C16H11MnN4O3 (P-1, No. 2) was studied in r2SCAN+rVV10, where its closest N–H contact distance equals 1.01 angstrom, its closest C–H contact distance equals 1.08 angstrom, its closest C–O contact distance equals 1.15 angstrom, its minimum N–N interatomic distance equals 1.30 angstrom, its closest C–N contact distance equals 1.35 angstrom and its minimum C–C interatomic distance equals 1.38 angstrom.
Within r2SCAN, Zr3HfAs4 (P3m1, No. 156) is found to have a ρ × λ (worst axis) of 41.2 ×10⁻¹⁶ Ω m².
When CaSi2B2O8 (Pnma) is measured, the static permittivity is 6.74 (by parallel-plate capacitance, on a single crystal). danburite (CaSi2B2O8) was studied in r2SCAN, where its static relative permittivity equals 7.0.
Within r2SCAN, Ca2N2Se (P-1, No. 2) is found to have an average partial charge on calcium by Bader partitioning of 1.51 e, an average partial charge on nitrogen by Bader partitioning of -0.77 e and an average partial charge on selenium by Bader partitioning of -1.48 e.
Pd7ScGe2 (I4/mmm, No. 139) was studied in r2SCAN, where its bulk modulus B equals 158 GPa.
Within r2SCAN, Sr3In2Ga4 (C2/m) is found to have a ρ × λ (worst axis) of 38.6 ×10⁻¹⁶ Ω m².
Within r2SCAN+rVV10, ZnTmCsSe3 (Cmcm, No. 63) (at 600 K) is found to have a median speed of heat-carrying phonons along the lowest-κ direction of 1.1 km s⁻¹ and a median lifetime of phonons carrying heat along the worst-conducting direction of 8.0 ps.
In6NP2As3 (P3m1) (+2% biaxial strain in the (0001) plane) was studied in PET-OMAD-S (machine-learned potential), where its wavenumber of the lowest-lying optical phonon at the Brillouin zone centre (negative if imaginary) equals 28.16 cm^-1.
C8H13NO3 (P-1) was studied in HSE06, where its computed minimum direct band gap equals 5.71 eV and its computed Eg (with SOC) equals 5.53 eV.
Within r2SCAN, Ru2SiB2 (I4/mmm, No. 139) is found to have a plasma frequency of 2.42 eV, an RMS Fermi velocity of 3.47 ×10⁵ m/s, a ρ0 × λ of 36.0 ×10⁻¹⁶ Ω m², a plasma frequency along the direction where it is lowest of 2.21 eV, a highest plasma frequency ωp in any direction of 2.51 eV and a resistivity–mean free path product along the best axis of 28.2 ×10⁻¹⁶ Ω m².
Within r2SCAN, BaAgP3O9 (P212121) is found to have a B/G ratio of 2.26, a longitudinal wave speed cL of 4.04 km s⁻¹, a S-wave velocity VS of 2.13 km s⁻¹, an average sound velocity of 2.38 km s⁻¹, a θD of 291 K and a minimum lattice thermal conductivity of 0.78 W m⁻¹ K⁻¹.
DyPS4 (I4_1/acd, No. 142) (at 600 K) was studied in r2SCAN, where its single-grain lattice thermal conductivity κl (a axis, 100 nm grain) equals 0.68 W m⁻¹ K⁻¹, its lattice thermal conductivity along the b axis within a single 100 nm grain equals 0.68 W m⁻¹ K⁻¹ and its intragrain lattice thermal conductivity along c for a grain size of 100 nm equals 0.76 W m⁻¹ K⁻¹.
Within r2SCAN+rVV10 with HSE06 band edges, the InP (110) [F-43m]/Na2HgO2 (110) [I4/mmm] heterojunction is found to have a valence band offset (InP relative to Na2HgO2) of 2.55 eV and a conduction band offset (InP relative to Na2HgO2) of 1.14 eV.
Ir3Ru2Ba6CsO18 (C2/m, No. 12) was studied in r2SCAN+rVV10, where its computed energy band gap equals 0.00 eV.
Zn4Te3Se (P-43m) was studied in r2SCAN+rVV10 and r2SCAN, where its strongest IR peak position equals 184 cm^-1, its highest infrared intensity among the vibrational modes equals 606 km/mol, its combined IR intensity of all vibrational modes equals 1190 km/mol and its highest polar LO phonon frequency equals 218 cm^-1.
K2Hg3Ge2S8 (Aea2) was studied in r2SCAN+rVV10, where its mean K Bader volume equals 20.5 Å^3, its mean Hg Bader volume equals 24.6 Å^3, its mean Ge Bader volume equals 12.6 Å^3 and its mean S Bader volume equals 29.8 Å^3.
Within DD-RSH-CAM, tungsten substituting for hafnium in CdI2-type hafnium(IV) sulfide is found to have a zero-phonon line (ZPL) for hole capture at q = -1 of 1.10 eV, a lattice relaxation energy for hole capture by the -1 charge state of 0.41 eV, a mean phonon energy ħω for hole capture at q = -1 of 34 meV, a lower-bound estimate of the Huang–Rhys parameter S for hole trapping in charge state -1 of 12.1, a classical hole capture barrier from the configuration coordinate diagram (initial charge -1) of 0.29 eV and a peak photon energy emitted if hole capture by the -1 charge state is radiative of 0.69 eV.
Na2CuN4O12 (P2_1/c, No. 14) was studied in r2SCAN, where its volume equals 12.7 Å3/atom.
Within r2SCAN+rVV10, RuLa6Se5 (C2/m, No. 12) is found to have a ρ × λ (worst axis) of 45.0 ×10⁻¹⁶ Ω m² and a spin polarisation of the current of -8 %.
Within r2SCAN+rVV10, NbBaRbS4 (P2_1/m, No. 11) is found to have a B/G ratio of 2.26, a longitudinal wave speed cL of 2.92 km s⁻¹, a S-wave velocity VS of 1.54 km s⁻¹, an average sound velocity of 1.72 km s⁻¹, a θD of 164 K and a minimum lattice thermal conductivity of 0.34 W m⁻¹ K⁻¹.
SrTe3S6 (Cmc2_1, No. 36) was studied in r2SCAN+rVV10 (remark: has imaginary modes), where its min. phonon freq. (imag. as negative) equals -24 cm^-1, its max. phonon frequency equals 355 cm^-1 and its highest zone-centre LO frequency equals 355 cm^-1.
Within r2SCAN+rVV10, CsY5S8 (C2/m) is found to have a me*[010] of 0.31 m_0, an effective mass of electrons at an angle of 29° to the normal of the ab plane of 1.6 m_0 and an electron effective mass along a direction 7° from [10−1] of 2.6 m_0.
Within GW (G0W0 from r2SCAN), sodium iodate (NaIO3) (Pmn2_1, No. 31) is found to have an absorption index k at 589 nm of 0.000.
A neutral cadmium-site vacancy in ZnCdSe2 (R3m, No. 160) (Cd-rich) was studied in r2SCAN+rVV10, where its defect formation energy (no ionic relaxation) equals 3.80 eV.
Within r2SCAN+rVV10, SbAs2P (Pm, No. 6) (at 300 K) is found to have a median speed of heat-carrying phonons along the lowest-κ direction of 1.0 km s⁻¹ and a median lifetime of phonons carrying heat along the worst-conducting direction of 17 ps.
Within r2SCAN, calcium monoaluminate (CaAl2O4) (P2_1/m, No. 11) is found to have a bulk modulus B of 169 GPa.
Zn4NiY (P-6m2, No. 187) was studied in PBEsol, where its wavenumber of the lowest-lying optical phonon at the Brillouin zone centre (negative if imaginary) equals 77.95 cm^-1, its 300 K lattice-scattering resistivity in the basal plane equals 30.47 micro-ohm cm, its phonon-limited resistivity along the c axis at room temperature equals 19.84 micro-ohm cm, its electron-phonon mass enhancement parameter λ equals 0.511 and its conduction-electron mean free path at room temperature equals 5.256 nm.
InRh5Sc6 (Immm, No. 71) was studied in r2SCAN, where its mean Sc Bader volume equals 10.5 Å^3, its mean Rh Bader volume equals 24.5 Å^3 and its mean In Bader volume equals 24.0 Å^3.
SnY2CaC (P4/mmm, No. 123) was studied in r2SCAN, where its bare Drude plasma energy equals 1.57 eV, its smallest principal Drude plasma energy ħω_p equals 1.49 eV, its first (lowest) plasmon energy equals 12.90 eV, its solar absorptance at zero transmittance equals 58 %, its VLT (10 nm film) equals 33 % and its spectral extent of optical hyperbolicity equals 0.00 eV.
MgGeN2 (010) [Pna2_1]/NdRhO3 (100) [Pnma] was studied in r2SCAN+rVV10, where its work of separation equals 2.01 J/m2, its closest atomic contact across the interface equals 1.83 angstrom and its interface dipole (ID) equals 0.471 eV.
Within r2SCAN+U+rVV10, TlCu3Br8 (Pm) is found to have a volume of 27.0 Å3/atom.
Within r2SCAN, Cs2BaNpF8 (I-4m2) is found to have a μ0M of 0.14 T.